DFT results

[r2SCAN+rVV10] Sn2Bi4TeSe (R3m): E_exf per unit area = 38.5 meV Å⁻², non-dispersion part of the exfoliation energy = 20.8 meV Å⁻²
[r2SCAN+rVV10] K2NiRuH6 (Fm-3m): crystallographic density D_x = 4.06 g/cm³, crystal binding energy relative to isolated atoms = 2.80 eV atom⁻¹
[DFT-r2SCAN] Th2Sb2AsS (Pmma): minimum eigenvalue of the electron-phonon resistivity tensor ρ_e-ph at 300 K = 9.70 μΩ-cm
[DFT-HSE06] calcite-type aluminum orthoborate: total magnetic moment per atom = 0.00 μ_B/atom
[DFT-PBE] Sc5Ni4Sb5 (I-4): crystallographic density D_x = 6.28 g/cm³, energy above the convex hull of competing phases = 19 meV per atom, crystal binding energy relative to isolated atoms = 4.68 eV atom⁻¹, N(E_F) = 0.12 per eV per atom
[linear response in PBEsol] Na2CuAu3 (R-3m): electron-phonon coupling constant λ = 0.20
[r2SCAN+D4] CuHgSCl (P2/m): V/N = 22.0 Å³/atom; vs observed: CuHgSCl (Pbam): volume 22.36 Å³/atom (diffraction)
[DFT-PBE] Pd2CuIn (P-6m2), on the lattice of Ag2CuIn (remark: doubtful): N(E) within ~0.2 eV of E_F = 0.532 states/eV per atom
[DFT-r2SCAN] Ba11Ta4V4O31 (R-3m): V/N = 15.2 Å³/atom
[r2SCAN+rVV10] Sc3Hf2Se6 (C2/m): V/N = 21.3 Å³/atom
[DFT-PBEsol] Zr2Fe (I4/mcm): C33 = 206.6 GPa, C44 = 24.72 GPa, Voigt-Reuss-Hill Poisson ratio ν_VRH = 0.389, polycrystalline longitudinal sound velocity = 4.891 km s⁻¹, polycrystalline shear wave velocity = 2.083 km s⁻¹, Θ_D (elastic) = 267.7 K; vs observed: Debye temperature 261 K (polycrystal, calorimetric, relaxation calorimetry)
[DFT-r2SCAN] NaRhGeO4 (Pnma): V/N = 12.3 Å³/atom
[a relaxation time of 10 fs in r2SCAN with spin-orbit coupling] Ca2Ge (Fm-3m), temperature: 900, doping: 20: power factor S²σ at optimal electron doping at 900 K for a relaxation time of 10 fs = 40.4 μW/(cm K²), p-type power factor maximised over carrier concentration at 900 K for a 10 fs scattering time = 67.2 μW/(cm K²)
[PET-OMat-S+D3(BJ) (machine-learned potential)] B3P2As (Imm2): V/N = 12.1 Å³/atom
[r2SCAN+U] iron(III) fluoride (FeF3) (Imma): maximal altermagnetic spin-splitting energy = 0.12 eV, average altermagnetic spin splitting = 0.017 eV, altermagnetic (AM) stabilisation energy ΔE = min(E_non-AM) − min(E_AM) = 40.8 meV per magnetic atom
[DFT-HSE06] Cs4UO5 (I4/m): B (HSE06) = 16 GPa, HSE06 shear modulus G = 8 GPa, E (HSE06) = 21 GPa
[DFT-r2SCAN] Y2GaInN4 (R-3m): V/N = 12.8 Å³/atom
[DFT-r2SCAN] Sc4Fe7Ge6 (Im-3m): crystallographic density D_x = 6.65 g/cm³, energy above the convex hull of competing phases = 110 meV per atom, crystal binding energy relative to isolated atoms = 4.59 eV atom⁻¹, N(E_F) = 0.60 per eV per atom
[DFT-r2SCAN] InGa2PAs2 (I-4m2): hole effective mass m_h* harmonically averaged over directions = 0.129 m_0
[DFT-r2SCAN] Pd5TlAs (P4/mmm): total magnetic moment per atom = 0.00 μ_B/atom
[DFT-r2SCAN] Li2Hf3ON4 (Immm): total magnetic moment per atom = 0.00 μ_B/atom
[r2SCANh] barium zinc tantalate (Ba3ZnTa2O9) (Immm): calculated E_g^dir = 4.28 eV, calculated E_gap with SO coupling = 4.17 eV, crystallographic density D_x = 7.95 g/cm³, energy above the convex hull of competing phases = 11 meV per atom; vs observed: Ba3ZnTa2O9 (perovskite): density 7.92 g/cm³ (sintered ceramic, 1650 C, 2 h)
[r2SCAN+rVV10] magnesium indium telluride (MgIn2Te4) (I-42m): total magnetic moment per atom = 0.00 μ_B/atom
[DFT-PBE] Sc4In3N7 (C2/m), +2% uniaxial strain along [010], other dimensions held: static dielectric constant ε_0 = 62.9
[DFT-PBEsol] ThGeSe (I4/mmm): phonon-limited temperature coefficient of resistivity α (300 K) = 0.34 % per K
[DFT-PBEsol] cubic nickel diphosphide: bulk elastic modulus = 165 GPa
[PET-OMAD-S (machine-learned potential)] NaInS2 (R-3m): C44 = 26.83 GPa, Voigt-Reuss-Hill Poisson ratio ν_VRH = 0.246, polycrystalline longitudinal sound velocity = 4.638 km s⁻¹, polycrystalline shear wave velocity = 2.694 km s⁻¹, Θ_D (elastic) = 323.7 K
[HSE06@PBE] BaMg2As2 (P-3m1), on the lattice of BaMg2Sb2: calculated smallest direct gap = 1.434 eV
[r2SCAN+rVV10] TlTaS3 (Pnma): m_h* along the heaviest direction = 1.35 m_0, energy separation between the highest and second-highest valence bands at the VBM k-point = 0.23 eV, smallest splitting between the lowest and next conduction bands near the conduction band minimum = 0.00 eV, minimum VB1–VB2 splitting over states near the VBM = 0.10 eV, splitting between the spin-up and spin-down conduction band minima = 0.00 eV, depth of the highest opposite-spin valence state below the valence band maximum = 0.00 eV
[r2SCAN+U] KNaV2Cl6 (P312) (remark: the magnetic order is undecided): total magnetic moment per atom = 0.60 μ_B/atom
[DFT-PBEsol] half-Heusler TiCoAs (F-43m): bulk elastic modulus = 181 GPa
[PET-OMAD-S (machine-learned potential)] Al5GaN6 (P4/mmm): bulk elastic modulus = 255 GPa